Calculated properties

Y2Sc3Sn2 (C2/m) / DFT (r2SCAN) / cell volume per atom 26.8 Å³ per atom
SnTiO<sub>3</sub> (P2<sub>1</sub>/m, no. 11), Nd incorporated on the Sn sublattice / hybrid DFT (HSE06) (remark: further charges may be stable; 4f levels left out) / (+1/0) thermodynamic transition level above the valence band edge 2.36 eV / donor ionization energy (+1/0) 0.73 eV
La2Ni3AgGe4 (P-4m2) / DFT (r2SCAN) / electric field gradient (EFG) V_zz at lanthanum nuclei 3.79 ×10²¹ V/m² / asymmetry parameter of the electric field gradient at La 0.35 / La NQCC (absolute value) 18.9 MHz / max. NQR freq. (La) 4.00 MHz / electric field gradient (EFG) V_zz at silver nuclei -0.22 ×10²¹ V/m² / asymmetry parameter of the electric field gradient at Ag 0.00
K₂YNb₆Cl₁₈ (R3̄) / r2SCAN shifted to the HSE06 gap / calculated absorption onset relative to the band gap 0.01 eV / lowest photon energy with direct absorption coefficient α_dir ≥ 10 μm⁻¹ 0.94 eV / ideal PCE at 0.5 μm absorber thickness (direct transitions only) 15.1 %
CdGaPS (R3m) / r2SCAN+rVV10 / total magnetic moment per atom 0.00 μB per atom
Heusler ThAu₂In / r2SCAN+rVV10 / bulk modulus K 117 GPa
V₈Ni (I4/mmm) / MACE-MPA-0 (machine-learned potential) (remark: without LO-TO splitting) / top zone-centre optical mode 245 cm-1
Ga2C4As2N2H16S7 (C2/c) / the Bethe-Salpeter equation (on r2SCAN's bands) / S_1 exciton binding energy (BSE) 0.832 eV / exciton singlet–triplet splitting 378.8 meV / f_osc (first bright exciton, optimal polarization) 0.4 per nm³ / total oscillator strength per unit volume of the lowest-energy bright exciton 0.13 per nm³ / energy of the first non-dark singlet exciton relative to the lowest singlet 14 meV / E(first bright exciton) − E(S_1) 14 meV
TaFeAl (Imma) / DFT (r2SCAN) / heat of formation -0.31 eV atom⁻¹
KNaOsF₆ (P312) / DFT (r2SCAN) / heat of formation -2.46 eV atom⁻¹
LaScS₂ (P4/mmm) / SOGGA11 / lowest ω_opt(Γ) (< 0 if imaginary) 165.5 cm-1
CdZnTe₂(100) [zincblende (110)] covered by InSb(110) / r2SCAN+rVV10 with dielectric-dependent hybrid r2SCAN band edges (remark: not checked against measurements) / valence band discontinuity ΔE_v (positive if higher in InSb) 0.91 eV / conduction band discontinuity ΔE_c (positive if higher in InSb) -0.84 eV
C₁₆H₁₅NO (P1) / r2SCAN+rVV10 / Pugh's ductility index (B/G) 2.54 / longitudinal wave velocity 3.57 km s⁻¹ / transverse elastic wave velocity v_t 1.81 km s⁻¹ / Debye sound velocity v_D 2.03 km s⁻¹ / θ_Debye 292 K / κ_ph,min 0.93 W/(m·K)
Sb₂Te₃ monolayer/Tl(101̄0) / r2SCAN+rVV10 / rigid work of separation 0.468 J m-2 / out-of-plane spacing between the 2D layer and the electrode 2.83 angstrom / work function Φ of the contact 3.68 eV / vacuum level shift on adding the 2D layer 0.506 eV
SiSb (P-6m2) / DFT (r2SCAN) / theoretical density 3.78 g/cm3 / ΔE vs. competing phases 122 meV per atom / energy of cohesion 3.48 eV atom⁻¹
AgNiInF₆ (P3̄1c) / r2SCAN+U and HSE06 / maximum polar-mode LO frequency ω_LO 501 cm-1
TiIrGe (Pnma) / DFT (r2SCAN) (remark: metallic, and in good metals electrons carry most of the heat) / Pugh's ductility index (B/G) 2.51 / longitudinal wave velocity 5.26 km s⁻¹ / transverse elastic wave velocity v_t 2.68 km s⁻¹ / Debye sound velocity v_D 3.01 km s⁻¹ / θ_Debye 361 K / κ_ph,min 0.96 W/(m·K); vs observed: Debye temperature 399 K (polycrystal, calorimetric, T^3 term of low-temperature specific heat)
RbPS₃ (Immm) / DFT (PBEsol) / calculated smallest direct gap 1.627 eV
epsilon-HfH₂ / DFT (r2SCAN) / bandgap calculated with spin–orbit coupling (SOC) 0.00 eV
edenharterite (TlPbAs₃S₆) / DFT (r2SCAN) / average Bader volume per Tl atom 31.5 Å^3 / average Bader volume per Pb atom 24.5 Å^3 / average Bader volume per As atom 19.7 Å^3 / average Bader volume per S atom 27.9 Å^3
TaW3Se8 (P-6m2), -2% uniaxial strain along [11-20] / rev-vdW-DF2 / density of states within about 0.4 eV of the Fermi energy 0.241 states/eV per atom / strain energy 4.718 meV per atom / stress along the uniaxial loading direction (positive for tension) -3.604 GPa
SrAg2Au3 (P6/mmm) / DFT (r2SCAN) / unscreened free-carrier plasma energy ħω_p 6.03 eV / smallest principal value of unscreened ħω_p 5.37 eV / lowest bulk plasmon energy 2.72 eV / transparency window width above the plasmon energy 0.00 eV / plasmonic quality factor −ε_1/ε_2 at 633 nm 1.7 / solar absorptance α_s (opaque) 27 %
Mg₅Pd₄Sn (P4/mmm) / DFT (r2SCAN) / theoretical density 6.42 g/cm3
Au₃GaSi (Cmcm) / DFT (r2SCAN) / width of the hyperbolic region 0.00 eV / average interband ε₂ between 800 and 2500 nm 23